Calculated properties

| Crystal | Space group | System | Theory | Remark | Result | experiment |
|---|---|---|---|---|---|---|
| NbCrB | Pnma | - | r2SCAN | - | elastic constant (C44) 201 GPa; elastic constant (C55) 174 GPa; elastic constant (C66) 218 GPa | - |
| Fe2V3Sb(PO4)6 | P1 | - | r2SCAN+U | - | bulk modulus 142 GPa | - |
| Zr3Pd4Bi4 | I-42m | - | r2SCAN | signs depend on the cell's orientation | piezoelectric strain coefficient (d14) -0.2 pC/N; piezoelectric strain coefficient (d36) -0.4 pC/N | - |
| monoclinic BiTeSe | C2/m, #12 | - | r2SCAN+SOC | The undoped crystal's own electrons and holes change the coefficient by 10 μV/K or more up to 10¹⁹ per cm³ at 600 K and up to 10²⁰ at 900 K, and the second set's often at heavier doping and lower temperature too. Those values hang on the gap, and on giving electrons and holes the same relaxation time. r2SCAN usually makes a gap too narrow. HSE06 gives these bands a gap of 0.33 eV | undoped Seebeck coefficient (third, 300 K) 92 μV/K; undoped Seebeck coefficient (third, 600 K) 209 μV/K; undoped Seebeck coefficient (third, 900 K) 222 μV/K | - |
| tetragonal La3AgGa2 | P4/mmm, #123 | - | r2SCAN | - | field gradient Vzz (Ga) -4.58 ×10²¹ V/m²; field gradient's asymmetry (Ga) 0.00; quadrupole coupling size (Ga) 18.9 MHz; highest NQR line (Ga) 9.47 MHz | - |
| rhombohedral SnNb2O6 | R3m, #160 | - | r2SCAN shifted to the HSE06 gap | - | onset of direct absorption at 1 per μm 3.18 eV; theoretical onset above band gap 0.03 eV; onset of direct absorption at 10 per μm 4.35 eV; direct absorption at 589 nm 0.00 per μm; efficiency of an ideal solar cell 0.5 μm thick by direct absorption 1.8 % | - |
| K3PtH5 | P4/mbm | holes | HSE06+SOC | - | highest power factor over relaxation time (300 K) 4.6 ×10¹⁰ W/(m K² s); highest power factor over relaxation time (600 K) 8.5 ×10¹⁰ W/(m K² s); highest power factor over relaxation time (900 K) 12 ×10¹⁰ W/(m K² s) | - |
| Ag3Al4 | R-3m | - | r2SCAN | - | permittivity at 633 nm (ε1) -26; permittivity at 633 nm (ε2) 27 | - |
| orthorhombic La2Ag3Zn2 | Cmcm, #63 | - | r2SCAN | - | absorption of a small sphere in water (400 to 700 nm) 25 μm²/μm³; absorption of a small sphere in water (700 to 1350 nm) 4.7 μm²/μm³ | - |
| monoclinic Na4CdZnSi4O12 | C2, #5 | - | HSE06 | - | theoretical least direct gap 5.40 eV; theoretical band gap with spin-orbit coupling 5.23 eV | - |
| CoPdPt2 | R-3m | - | r2SCAN+SOC | - | orbital moments (spins along c, Co) 0.102 μB | - |
| Cd3ZnO4 | Pmn21 | electrons | HSE06+SOC | - | Seebeck coefficient at 300 K (doping 1e+18 per cm³) -275 μV/K; Seebeck coefficient at 300 K (doping 1e+19 per cm³) -109 μV/K; Seebeck coefficient at 300 K (doping 1e+20 per cm³) -30 μV/K | - |
| Ag5CrCl8 | Cmmm | - | r2SCAN+U | - | energy above hull 14 meV/atom; density 4.40 g/cm³ | - |
| triclinic CaPS4 | P-1, #2 | - | r2SCAN+rVV10 | - | shear modulus 8.2 GPa; Young's modulus 21.3 GPa; Poisson ratio 0.29; density 2.21 g/cm³; hydrostatic bulk modulus 14.5 GPa; universal anisotropy index 5.6 | - |
| β-Si3N4 | P6_3/m, #176 | Ge_{i} diffusion, q=0 | HSE06 | - | migration barrier (along [0 0 1]) 0.09 eV | - |
| orthorhombic V5Cu | Cmmm, #65 | - | r2SCAN | - | density of states within about 0.2 eV of the Fermi level 1.120 states/eV per atom | - |
| tetragonal SnF4 | I4/mmm, #139 | 119Sn Mössbauer spectrum | r2SCAN+rVV10 | - | isomer shift against CaSnO3 or SnO2 (Sn) -0.21 mm/s; quadrupole splitting (Sn) 2.09 mm/s; field gradient Vzz (Sn) -25.3 ×10²¹ V/m²; field gradient's asymmetry (Sn) 0.00 | - |
| monoclinic Zr4Ta2C5 | C2/m, #12 | - | r2SCAN | metallic, and in good metals electrons carry most of the heat | electronic thermal conductivity by Wiedemann Franz at 300 K 31 W/(m K); bulk over shear modulus 1.41; longitudinal sound speed 6.99 km/s; transverse sound speed 4.22 km/s; mean sound speed 4.66 km/s; Debye temperature 584 K; minimum lattice thermal conductivity 1.5 W/(m K) | - |
| monoclinic Ba2GeO2Te2 | P2_1/m, #11 | - | r2SCAN+rVV10 | - | bulk over shear modulus 1.77; longitudinal sound speed 3.50 km/s; transverse sound speed 1.99 km/s; mean sound speed 2.21 km/s; Debye temperature 222 K; minimum lattice thermal conductivity 0.47 W/(m K) | - |
| tetragonal Pd2CuAu | P4/mmm, #123 | - | r2SCAN | - | colour CIELAB (L*) 82; colour CIELAB (a*) 1; colour CIELAB (b*) 5; colour CIELAB (C*) 5 | - |
| Mg2Rh5AuB2 | P4/mbm | - | r2SCAN | - | interband ε2 (3 eV) 12; interband ε2 (5 eV) 6.2 | - |
| Ti6AlGe | P-6m2 | - | r2SCAN | - | states at the Fermi level per eV per atom of its element (Ti 3d) 0.67; states at the Fermi level per eV per atom of its element (Al 3p) 0.30; states at the Fermi level per eV per atom of its element (Ge 4s) 0.008; states at the Fermi level per eV per atom of its element (Ge 4p) 0.20 | - |
| Sr3BaS4 | Cmmm | - | PBEsol | - | static permittivity 12.5 | - |
| monoclinic Cd2Hg2SSe3 | Pm, #6 | - | HSE06 | - | theoretical band gap 0.76 eV | - |
| BaCaO2 | Pnma | Ce on Ca's site | r2SCAN with HSE06 band edges | further charges may be stable | zero phonon line (hole capture at charge +1) 2.43 eV | - |
| tetragonal Nb3Si2 | P4/mbm, #127 | under biaxial strain of -1.6% in the (100) plane | r2SCAN | - | lattice constant c 3.447 Å; density 7.156 g/cm³; mean distance to the nearest neighbour 2.522 Å; shortest distance from Nb to its first shell of neighbours 2.576 Å; longest distance from Nb to its first shell of neighbours 2.671 Å; strain normal to the (100) plane 1.291 % | - |
| rhombohedral Ba7Ir12B12 | R-3m, #166 | - | r2SCAN | - | volume 18.4 Å³/atom | volume = 18.03 Å³/atom (diffraction) |
| hexagonal Bi2Nb3S6 | P6_3/mcm, #193 | - | r2SCAN | - | unscreened plasma energy of free electrons 2.47 eV; least unscreened plasma energy over polarisations 2.25 eV; lowest plasmon 4.08 eV; width of clear window above plasmon 0.00 eV; sunlight absorbed by an opaque piece 62 %; daylight through a 10 nm film 40 % | - |
| AgCu | P4/mmm | - | BEEF-vdW | - | density of states within about 0.2 eV of the Fermi level 0.295 states/eV per atom | - |
| trigonal Ti3InS6 | P-3m1, #164 | neutral V_{S} defect (site 2 of 3), 30-atom supercell | PBEsol+DMFT | doubtful: differences from other cells or methods may come from unequal k-meshes, smearings or other settings | largest lasting moment of a d shell in the paramagnet 0.297 μB; largest instantaneous moment of a d shell 1.521 μB | - |
| Ti4VN5 | C2/m | - | r2SCAN | - | elastic constant (C11) 517 GPa; elastic constant (C12) 176 GPa; elastic constant (C13) 158 GPa; elastic constant (C22) 544 GPa; elastic constant (C23) 138 GPa; elastic constant (C33) 561 GPa | - |
| rhombohedral CaTaN2 | R-3m, #166 | - | r2SCAN | - | root-mean-square Fermi velocity 6.68 10⁵ m/s; plasma frequency along a 6.01 eV; plasma frequency along b 6.01 eV; plasma frequency along c 3.95 eV | - |